DFT results

Task: estimate the derived from a Pourbaix diagram (r2SCAN, with tabulated energies of ions and oxides) result for KMo₃S₃ (P6₃/m).
Answer: max. ΔG_pbx per Mo atom (pH 0, −0.2 to 0.2 V) 1.15 eV

Q: What does a study of an altermagnet's splitting in HSE06 (with r2SCAN's k-mesh correction) give for Fe₂GeO₅ (I4₁/amd) (remark: from a coarse k-mesh)?
A: The average altermagnetic spin splitting (HSE06) is 0.098 eV.

Q: What does r2SCAN give for CsCl₄ (Pm3̄m)?
A: The density is 3.20 g/cm^3, the decomposition energy ΔE_d (compound minus competing phases) is 228 meV atom⁻¹, the cohesive energy of the solid is 1.97 eV/atom and the DOS(E_F) is 0.27 per eV per atom.

Task: estimate the PBEsol result for magnesium selenide (MgSe) (Cmc2₁).
Answer: electron effective mass 0.19 m_0

Q: What does r2SCAN give for CsAgCl₂ (I4/mcm)?
A: The E_form is -1.4 eV/atom.

Q: What does PBE+D3(BJ) give for an atomically thin sheet of niobium disulfide (NbS₂) (R3̄m) (4 layers)?
A: The cleavage energy is 0.5 J/m2.

Q: What does PBEsol give for Al₃PAs₂ (I4̄m2) (on the lattice of Al3PSb2)?
A: The hole effective mass m_h* harmonically averaged over directions is 0.177 m_0.

Task: estimate the PBEsol result for Zn(OH)2·2H2O (C2) (compare: mixture).
Answer: GGA-PBEsol atomic volume 7.85 Å³/atom and PBEsol formation energy -1.150 eV/atom

Task: estimate the PBE result for Li₂Ba₃Ag₂Au₂ (I4/mmm).
Answer: volume per atom 29 Å³/atom

Task: estimate the TASK result for calcium thiocyanate (Ca(SCN)₂) (C2/m).
Answer: calculated TASK lowest direct band gap minus fundamental band gap 0.26 eV

As measured, PuS (Fm-3m) has a volume of 21.14 Å³/atom (diffraction).
Q: What does PBE give for B1 plutonium monosulfide?
A: The volume per atom is 22 Å³/atom.

Q: What does PBE give for ErPtAl (P6̄2m)?
A: The E_form is -1.1 eV/atom.

Q: What does r2SCAN+rVV10 give for Li₂BaAs (Pmmn)?
A: The density is 3.89 g/cm^3 and the cohesive energy of the solid is 2.93 eV/atom.

Experimentally, LiI (Fm-3m) has a volume of 27.00 Å³/atom (diffraction).
Q: What does PET-OMAD-S (machine-learned potential) give for wurtzite lithium iodide?
A: The volume per atom is 32 Å³/atom.

Q: What does PBEsol+D3 give for SnGeSi2O8 (Cmm2) (+1.6% biaxial strain in the (100) plane)?
A: The electron effective mass is 0.28 m_0.

In the lab, unstrained BaHgO2 (P6322) shows a volume of 20.59 Å³/atom (diffraction).
Q: What does LDA give for BaHgO₂ (R3̄m) (-0.5% biaxial strain in the (0001) plane)?
A: The volume per atom is 22 Å³/atom.

Q: What does r2SCAN give for Ca₂InS₂I₃ (C2/m)?
A: The net spin moment is 0.0 Bohr magnetons per atom.

Q: What does r2SCAN give for Sr₂TiReO₆ (P4/nbm)?
A: The volume per atom is 12 Å³/atom.

Q: What does r2SCAN give for RbNb₂O₄ (Cmc2₁) (remark: the magnetic order is undecided)?
A: The maximum local magnetic moment is 0.05 Bohr magnetons, the J_s is 0.03 T, the modulus of the electron spin polarization P(E_F) is 62 % and the energetic preference for ferromagnetism over the lowest-lying alternative ordering is 1 meV per magnetic atom.

Q: What does PBE give for Y₂Pd₂Pb (P4/mbm) (wavelength: 633, thickness: 10)?
A: The smallest principal plasma frequency ħω_p is 3.50 eV, the reflectance (633 nm) is 52 %, the plasmonic quality factor −ε_1/ε_2 at 633 nm is 0.00, the perceptual lightness L* is 79, the CIELAB a* is -3 and the CIELAB b* is 1.

Q: What does rev-vdW-DF2 give for ordered GaI₀.₅Cl₃.₅ (C2)?
A: The volume per atom is 30 Å³/atom.

Q: What does r2SCAN give for Ba7B16O31 (P1)?
A: The volume per atom is 14 Å³/atom.

Task: estimate the PET-OMAD-S (machine-learned potential) result for pyrite-type ruthenium disulfide.
Answer: polycrystalline longitudinal elastic wave velocity v_l 7.247 km/s, polycrystalline shear wave velocity 4.349 km/s and Debye temperature from elastic constants 587.9 K

Task: estimate the r2SCAN+rVV10 result for LiPdRuF₆ (P312).
Answer: density 5.15 g/cm^3, decomposition energy ΔE_d (compound minus competing phases) 62 meV atom⁻¹ and cohesive energy of the solid 4.04 eV/atom

Task: estimate the MEAM (force field) result for hcp Y (P63/mmc) (+1.5% biaxial strain in the (0001) plane, other dimensions held).
Answer: lowest zone-center optical phonon frequency (negative if imaginary) 97.23 cm-1

Q: What does PBEsol give for Nb₂HfCN₂ (I4/mmm)?
A: The elastic tensor component C33 is 712.2 GPa, the elastic tensor component C44 is 112.1 GPa, the Poisson's ratio (Voigt–Reuss–Hill average) is 0.270, the polycrystalline longitudinal elastic wave velocity v_l is 7.225 km/s, the polycrystalline shear wave velocity is 4.054 km/s and the Debye temperature from elastic constants is 604.1 K.

Q: What does PBE give for Cs2NaCoCl6 (Fm-3m)?
A: The density is 3.37 g/cm^3, the decomposition energy ΔE_d (compound minus competing phases) is 11 meV atom⁻¹ and the cohesive energy of the solid is 3.05 eV/atom.

Task: estimate the PET-OMat-S+D3(BJ) (machine-learned potential) result for wurtzite AlN (P63mc) (+2% biaxial strain in the (0001) plane).
Answer: E(ε) − E(0) 11.35 meV atom⁻¹ and direction-averaged in-plane stress σ_ip (positive for tension) 8.401 GPa

Q: What does r2SCAN give for Lu2Ni2Al (Immm)?
A: The volume per atom is 17 Å³/atom.

Q: What does r2SCAN give for Li₅Mg₃MoO₈F (R3)?
A: The shear modulus G is 59 GPa and the tensile modulus is 146 GPa.

Q: What does r2SCAN give for Hf2CuAl (Fm-3m)?
A: The volume per atom is 18 Å³/atom.

Task: estimate the LDA result for a sheet of MgBrI (P3m1) (1 layer).
Answer: cleavage energy 0.1 J/m2